Crystal & Space group & System & Theory & Mean atomic volume [Å³ per atom] & observed \\
\hline
C15 CaPd₂ & - & - & revPBE & 19.9 & - \\
α-strontium monouranate & - & - & r2SCAN+rVV10 & 13.6 & - \\
Ge (germanium) & - & - & GGA-PBEsol & 23.0 & volume = 22.64 Å³/atom (298 K, diffraction) \\
gamma-PdCl2 & P21/c & - & r2SCAN+rVV10 & 21.7 & PdCl2 (Pnnm): volume = 23.33 Å³/atom (diffraction) \\
antifluorite dilithium sulfide & - & pressurized to 1.5 GPa & MS2 & 14.8 & Li2S (Fm-3m) at ambient pressure: volume = 15.62 Å³/atom (diffraction) \\
2H-SiC & P63mc & - & r2SCAN+D4 & 10.3 & volume = 10.34 Å³/atom (diffraction) \\
NiAuSn₈ & C222, #21 & under uniaxial strain of +1.5% in the [001] direction & GGA-PBE & 25.1 & - \\
CsIn₃O₅ & P2/m, #10 & - & r²SCAN & 16.2 & - \\
ZnHgS₂ & P4̄m2, #115 & - & WC & 22.7 & - \\
matlockite-type BaFCl & - & - & PET-OMAD-S (machine-learned potential) & 22.7 & volume = 23.56 Å³/atom (diffraction) \\
ScTaS₄ & P2/m, #10 & - & optB86b-vdW & 20.8 & - \\
HgF2 & Pnma & - & r2SCAN+D4 & 12.8 & HgF2 (Fm-3m): volume = 14.17 Å³/atom (diffraction) \\
Ti₂Nb & P3̄m1, #164 & - & r²SCAN & 17.6 & - \\
B₂NP & I4̄2d, #122 & - & GFN1-xTB (tight binding) & 8.7 & - \\
CoPd₃GeSi₃ & Pm, #6 & pressurized to 4 GPa & optB86b-vdW & 14.0 & - \\
GaP (gallium monophosphide) & - & +0.5% isotropic strain within the (001) plane & GFN1-xTB (tight binding) & 22.6 & unstrained GaP (F-43m): volume = 20.24 Å³/atom (diffraction) \\